Computed values

## ordered K<sub>0.5</sub>Na<sub>0.5</sub>NbTe<sub>2</sub> (Pnnm)
r2SCAN+rVV10 results
shear modulus G: 32 GPa
Young's modulus of elasticity: 79 GPa

## KZn2BO3Br2 (R32, #155), n-type conduction
r2SCAN + SOC results
Seebeck coefficient at 600 K and a carrier concentration of 1e+18 cm⁻³: -480 μV/K
Seebeck coefficient at 600 K and a carrier concentration of 1e+19 cm⁻³: -285 μV/K
Seebeck coefficient at 600 K and a carrier concentration of 1e+20 cm⁻³: -114 μV/K

## Rb<sub>2</sub>Pd<sub>3</sub>S<sub>4</sub> (Fmmm), temperature: 300 K
r2SCAN results
median group velocity of heat-carrying phonons along the direction of highest thermal conductivity: 1.5 km/s
median phonon lifetime (heat-carrying modes, κ<sub>max</sub> direction): 5.5 ps

## Ba<sub>2</sub>Cu<sub>2</sub>Te<sub>2</sub>S (C2/m)
r2SCAN+rVV10 results
main component V<sub>zz</sub> of the EFG tensor at Ba: -3.17 ×10²¹ V/m²
electric field gradient asymmetry η at the barium nucleus: 0.77
absolute value of eQV_zz/h at the barium nucleus: 18.1 MHz
highest zero-field quadrupole resonance frequency of the Ba nuclei: 9.91 MHz
main component V<sub>zz</sub> of the EFG tensor at Cu: -1.08 ×10²¹ V/m²
electric field gradient asymmetry η at the copper nucleus: 0.57

## gray As
r2SCAN+rVV10 results
main component V<sub>zz</sub> of the EFG tensor at As: -6.71 ×10²¹ V/m²
electric field gradient asymmetry η at the arsenic nucleus: 0.00
absolute value of eQV_zz/h at the arsenic nucleus: 50.5 MHz
highest zero-field quadrupole resonance frequency of the As nuclei: 25.2 MHz
experimental value: quadrupole coupling = 45.444 MHz (for As, for ⁷⁵As, at 298 K, by nuclear quadrupole resonance, on a polycrystal), NQR frequency = 22.72 MHz (for As, for ⁷⁵As, at room temperature, by pulsed nuclear quadrupole resonance, on a powder)

## SrMg6Si2 (P4/mmm)
r2SCAN results
unscreened Drude plasma energy: 4.73 eV
minimum principal-axis bare plasma energy ħω_p,min: 4.50 eV
position of the lowest plasmon resonance: 12.19 eV
plasmonic FOM (−Re ε/Im ε) at 633 nm: 0.13
solar absorptance α<sub>s</sub> (opaque): 36 %
light transmittance τ<sub>v</sub> of a 10 nm layer: 16 %

## zinc-blende MgSe (F-43m)
r2SCANh results
computed band-gap energy: 3.86 eV
experimental value: band gap = 4.05 eV (zinc blende, 300 K)

## Mg<sub>2</sub>TaN<sub>3</sub> (C2/m), ion: Cu, by: interstitial, directions: 1
HSE06 (on a learned potential's structures, which DFT didn't relax again where its forces were small, with any size correction from that potential's own relaxations, and in HSE06's lattice) results
HSE06 migration barrier of interstitial Cu along the lowest-energy path: 0.78 eV

## SrLaAgS3 (Pnma)
r2SCAN results
electron effective mass m*: 1.40 m_0

## BaLaCuO<sub>3</sub>(130) surface (Cmcm), top layer O, then CuO<sub>2</sub>, from the bulk band edges
r2SCAN results
surface ionization potential (IP): 3.77 eV

## Ti2Mn3Co (R-3m)
r2SCAN results
distance between the nearest manganese and cobalt atoms: 2.42 Å
distance between the nearest titanium and manganese atoms: 2.82 Å

## ZnIn<sub>2</sub>Se<sub>4</sub> (I-4)
r2SCAN + SOC results
electrical conductivity per relaxation time σ/τ of the undoped material at 900 K: 0.00089 ×10¹⁸ per Ω m s

## Co<sub>3</sub>Ni<sub>12</sub>Cu (P4/mmm)
r2SCAN + SOC results
μ₀M_spin: 0.97 T

## Ba<sub>2</sub>SnS<sub>4</sub> (P2<sub>1</sub>/m)
r2SCAN results
directionally averaged hole effective mass (harmonic mean): 0.657 m_0
maximum zone-centre vibrational frequency of the computational cell: 373.4 cm^-1

## TaNi<sub>3</sub>/β-Ga<sub>2</sub>O<sub>3</sub> (001)
r2SCAN results
γ<sub>int</sub>: 1.84 J/m2

## Co(OH)<sub>2</sub> (C2/m)
r2SCAN+U+rVV10 results
theoretical density: 3.91 g/cm^3
ΔE vs. competing phases: -14 meV per atom
experimental value: Co(OH)2 (β, C6 type, P-3m1): density = 3.81 g/cm³

## Zn<sub>3</sub>BeS<sub>4</sub> (I-42m)
r2SCAN results
theoretical density: 3.81 g/cm^3
ΔE vs. competing phases: 12 meV per atom
atomisation energy per atom: 3.53 eV per atom

## weberite Sr<sub>2</sub>Sb<sub>2</sub>O<sub>7</sub>
r2SCAN results
bulk elastic modulus: 149 GPa

## CdPbAs<sub>2</sub> (P-4m2)
LDA results
lowest optical phonon frequency at Γ (imaginary shown as negative): 35.45 cm^-1

## Ba<sub>4</sub>CuGa<sub>3</sub> (Pmm2)
r2SCAN results
theoretical density: 5.07 g/cm^3

## LiMoO<sub>2</sub>(AsO<sub>4</sub>) (P2<sub>1</sub>)
r2SCAN results
cell volume per atom: 12.6 Å³ per atom
experimental value: volume = 12.50 Å³/atom (298 K, diffraction)

## ordered CdSnS<sub>0.5</sub>SeTe<sub>0.5</sub> (Pmm2), fixed Sn<sub>2</sub>Pb<sub>2</sub>SSe<sub>2</sub>Te cell
r2SCAN+SOC results
average DOS within approximately ±0.2 eV of the Fermi level: 0.194 states/eV per atom

## Be<sub>4</sub>Se<sub>3</sub>O (P-43m), -1% uniaxial strain parallel to [110]
PBEsol results
lowest optical phonon frequency at Γ (imaginary shown as negative): 142.7 cm^-1
mean high-frequency relative permittivity: 6.209
long-wavelength index of refraction (isotropic average): 2.492

## Bi<sub>2</sub>MgPtO<sub>6</sub> (P2<sub>1</sub>/c), p-type transport
r2SCAN + SOC results
Seebeck coefficient at 600 K and a carrier concentration of 1e+18 cm⁻³: 765 μV/K
Seebeck coefficient at 600 K and a carrier concentration of 1e+19 cm⁻³: 566 μV/K
Seebeck coefficient at 600 K and a carrier concentration of 1e+20 cm⁻³: 369 μV/K
Seebeck coefficient at 600 K and a carrier concentration of 1e+21 cm⁻³: 181 μV/K

## triclinic Sr<sub>2</sub>MgMoO<sub>6</sub>
PBEsol results
cell volume per atom: 12.2 Å³ per atom
experimental value: volume = 12.29 Å³/atom (diffraction)

## NbNiAuZn (P4mm)
r2SCAN results
E<sub>form</sub>: -0.20 eV per atom

## CoSnO<sub>3</sub> (R-3)
r2SCAN+U results
energy above the ground-state hull: 26 meV per atom
theoretical density: 6.56 g/cm^3
spin-orbit-corrected formation energy per atom: -1.643 eV per atom

## SmCrS<sub>3</sub> (Pnma), temperature: 300 K
r2SCAN results
Λ<sub>median</sub> of heat-carrying phonons: 34 nm
median group velocity of heat-carrying phonons: 2.8 km/s
median τ of heat-carrying phonons: 11 ps

## ordered HgSe<sub>0.125</sub>Te<sub>0.875</sub> (P3m1)
HSE06 results
lowest optical phonon frequency at Γ (imaginary shown as negative): 12.82 cm^-1

## Mg<sub>8</sub>Ni<sub>2</sub>In (C2/m)
r2SCAN results
E<sub>form</sub>: -0.04 eV per atom

## Mg<sub>2</sub>MnTi<sub>3</sub>S<sub>8</sub> (R-3m)
r2SCAN results
density of states at the Fermi level: 0.33 per eV per atom

## ordered Hf<sub>0.5</sub>Zr<sub>0.5</sub>Br<sub>2</sub>Cl (C2)
LDA results
remark: doubtful
average DOS within approximately ±0.4 eV of the Fermi level: 0.637 states/eV per atom